Calculated properties

At the r2SCAN+rVV10 level, Ba6Zn6ZrS14 in I4/mcm (at 600 K) shows a phonon frequency below which 50% of the heat is carried of 36 cm⁻¹ and a phonon frequency below which 90% of the heat is carried of 245 cm⁻¹. According to vdW-DF2, MgPbSeTe in P2/m has a formation energy from the elements of -0.78 eV per atom. According to DFT (r2SCAN), RhThSb in F-43m (remark: signs depend on the cell's orientation) has a second harmonic generation (SHG) coefficient d14 of -109 pm/V. According to r2SCAN+U, Mn2GdRaO5 in P4/mmm has an unscreened free-electron (Drude) plasma energy of 2.62 eV, a smallest principal Drude plasma energy ħω_p of 0.02 eV, a lowest bulk plasmon energy of 1.45 eV, an interband absorption edge of 3.08 eV, a width Δ(ħω) of the transparency band above the plasmon of 1.63 eV and a total solar absorptance of an opaque surface of 74 %. According to HSE06 + spin-orbit coupling, n-type carriers in BiSbS3 in Pnma has a thermopower at 300 K for a doping level of 1e+18 cm⁻³ of -465 μV K⁻¹, a thermopower at 300 K for a doping level of 1e+19 cm⁻³ of -273 μV K⁻¹ and a thermopower at 300 K for a doping level of 1e+20 cm⁻³ of -114 μV K⁻¹. According to DFT (r2SCAN), PtSTe in F-43m (remark: without LO-TO splitting) has a maximum zone-center phonon frequency (no LO-TO splitting) of 320 cm⁻¹. According to rVV10, a sheet of CaOCl in C2/m (1 layer) has a cleavage energy E_cl of 0.24 J/m². At the r2SCAN+U level, VMnK2F6 in Fm-3m shows a μ_0M_s of 0.16 T. According to DFT (r2SCAN), Zn5Ag4La2 in Fmmm has a Drude plasma energy ħΩ_p of 3.77 eV, an rms Fermi velocity ⟨v_F²⟩^(1/2) of 4.99 ×10⁵ m/s, a bulk resistivity × electron mean free path of 18.2 ×10⁻¹⁶ Ω m², a minimum plasma frequency of 3.24 eV, a plasma frequency along the direction where it is highest of 4.08 eV and an electrical resistivity times electron mean free path (ρ·λ) for transport along the best axis of 16.2 ×10⁻¹⁶ Ω m². At the DFT (LDA) level, Ta2Nb in I4/mmm shows an electronic density of states near the Fermi level (within about 0.2 eV) of 1.351 states/eV per atom, an avg. Fermi velocity v_F of 4.997 10⁵ m/s, a modulus of rigidity (Hill average) of 56.75 GPa, a VRH-averaged elastic modulus E of 156.2 GPa, a C11 of 297.8 GPa and a C12 of 164.1 GPa. At the r2SCAN+rVV10 level, ordered Cs0.75Rb0.125Na0.125Pb in Pa-3 shows an incompressibility of 12 GPa. According to evGW0@PBEsol, Ba2BiTaO6 in R-3 (at 2 GPa) has a calculated E_g of 3.64 eV. Measurements on Ba2BiTaO6 (R-3) find a band gap of 3.2 eV (film, 40 nm, optical absorption). At the DFT (r2SCAN) level, Sc2NiIr in P4/mmm shows a number of electrons in occupied 3d states per Sc atom of 1.9, an occupied Sc 3d band center relative to the Fermi level of -2.63 eV, a number of electrons in occupied 3d states per Ni atom of 8.9, an occupied Ni 3d band center relative to the Fermi level of -2.06 eV, a number of electrons in occupied 5d states per Ir atom of 8.1 and an occupied Ir 5d band center relative to the Fermi level of -3.16 eV. According to r2SCAN with HSE06 band edges, O vacancy in In2TeO6 in P321 (site 6g at 0.13 0.59 0.27, in the growth that favours it most) (remark: further charges may be stable) has a ΔH_f (E_F = E_VBM + E_g/2) of 0.55 eV. At the DFT (r2SCAN) level, a neutral Fe vacancy in LiFe3Rh4 in Im-3m shows a vacancy-induced change in total magnetic moment of -3.9 Bohr magnetons. At the DFT (r2SCAN) level, Fr2Rb3IO6 in C2/m shows an atomic volume of 21.3 A^3/atom.